| formula | space group | case | lab value | theory | remark | result |
|---|---|---|---|---|---|---|
| C15 HfZn2 | Fd-3m | - | volume 16.34 Å³/atom (diffraction) | r2SCAN+D3 | - | volume per atom 15.8 Å³ per atom |
| Zr2Sb | Pnma, orthorhombic | - | - | DFT-r2SCAN | - | unscreened intraband plasma energy 2.59 eV; smallest principal Drude plasma energy ħω_p 2.28 eV; energy of the lowest-lying plasmon 17.04 eV; solar absorptance of an opaque sample 47 %; luminous transmittance T_lum for a 10 nm thin film 27 %; hyperbolic window width 0.00 eV |
| shandite In2Co3S2 | - | - | - | DFT-r2SCAN | without LO-TO splitting | top zone-centre optical mode 403 1/cm |
| C3H5N | Pnma, orthorhombic | - | - | r2SCAN+rVV10 shifted to the HSE06 gap | - | static refractive index n(0) 1.57; electronic contribution to the dielectric constant 2.46; refractive index at 589 nm 1.58; Δn (long-wavelength limit) 0.220; birefringence at 589 nm 0.232; Abbe number V_d 58 |
| film of rock-salt TbN(100) on cubic GaSb(110) | - | - | - | r2SCAN+rVV10 | - | W_sep 0.58 J m-2; shortest film–substrate distance 1.99 angstrom; dipole-induced potential shift at the interface -1.76 eV |
| Li3BiMg2O6 | C2/m | (001) surface | - | r2SCAN+rVV10 | - | γ_surf 1.10 J m-2 |
| Rh3Ni3Ti2 | Pmmm, orthorhombic | - | - | DFT-r2SCAN | - | net spin moment 0.23 μB per atom |
| FeNb5Ta2 | Pbam, orthorhombic | - | - | DFT-r2SCAN | - | net spin moment 0.00 μB per atom |
| ScRhBi2 | P4/nmm | - | - | DFT-r2SCAN | - | net spin moment 0.00 μB per atom |
| FeCuRb2Se4 | Fddd, orthorhombic | - | - | r2SCAN+rVV10 | - | distance between the nearest iron and selenium atoms 2.31 angstrom; distance between the nearest copper and selenium atoms 2.38 angstrom; distance between the nearest rubidium and selenium atoms 3.43 angstrom |
| SrCa2P2 | P-3m1 | S on P's site | - | r2SCAN+rVV10 with HSE06 band edges | - | (+1/0) charge transition level above the VBM 2.26 eV; donor ionization energy (+1/0) 0.06 eV |
| Ga10NiLa3 | Pmmm, orthorhombic | - | - | DFT-r2SCAN | - | volume-specific absorption cross-section σ_abs/V of a small sphere in H₂O (400–700 nm) 12 μm²/μm³; volume-specific absorption cross-section σ_abs/V of a small sphere in H₂O (700–1350 nm) 4.3 μm²/μm³ |
| Ru4NbTi5 | P4/mmm, tetragonal | - | - | DFT-r2SCAN | - | spectral reflectance R(λ) at 450 nm 59 %; spectral reflectance R(λ) at 550 nm 58 %; spectral reflectance R(λ) at 633 nm 58 %; spectral reflectance R(λ) at 650 nm 57 % |
| B2 RuHf | - | - | formation enthalpy -183.6 kJ/mol (calorimetry) | DFT-PBE | - | E_form -0.77 eV per atom |
| CaSb2S3O | Cm, monoclinic | with the lattice vectors of CaIn2S3O | - | DFT-r2SCAN | - | softest optical mode frequency at q = 0 (negative if unstable) -134.1 1/cm |
| Zn5Rh3 | Cmmm, orthorhombic | - | - | DFT-HSE06 | - | computed E_gap 0.00 eV |
| Co2TaSc2 | Immm, orthorhombic | - | - | DFT-r2SCAN | - | worst-axis ρ_0λ 38.3 ×10⁻¹⁶ Ω m² |
| tetragonal CoRh2Sb(0 0 1) surface | - | outermost layer a half layer of CoSb, subsurface 2 Rh | - | DFT-r2SCAN | - | γ_surf 1.83 J m-2 |
| Al6PAs5 | C222, orthorhombic | +0.75% biaxial strain parallel to (001) | - | DFT-r2SCAN | - | lattice constant a 5.684 angstrom; b 17.05 angstrom; lattice constant c 5.601 angstrom; mass density 3.472 g cm⁻³; average distance from each atom to its closest neighbor 2.433 angstrom; shortest Al–neighbor distance in the first coordination shell 2.397 angstrom |
| MgAg3Sn | Cmcm | - | - | DFT-r2SCAN | - | NN Ag–Ag separation 2.88 angstrom; distance between the nearest magnesium and silver atoms 2.92 angstrom; distance between the nearest silver and tin atoms 2.96 angstrom |
| Ir5Cr | P-62m, hexagonal | - | - | optB86b-vdW | - | N(E) within ~0.2 eV of E_F 0.819 states/eV per atom |
| WSnCu6Se4S4 | Imm2, orthorhombic | biaxially strained by +2.4% in the (010) plane, cell otherwise fixed | - | DFT-PBEsol | - | softest optical mode frequency at q = 0 (negative if unstable) 51.17 1/cm |
| CdLi2Cl4 | Imma, orthorhombic | - | - | DFT-HSE06 | - | volume per atom 21.8 Å³ per atom |
| GaAl4N5 | R-3m, rhombohedral | - | - | PET-MAD-S 1.6 (machine-learned potential) | - | E_form -1.23 eV per atom |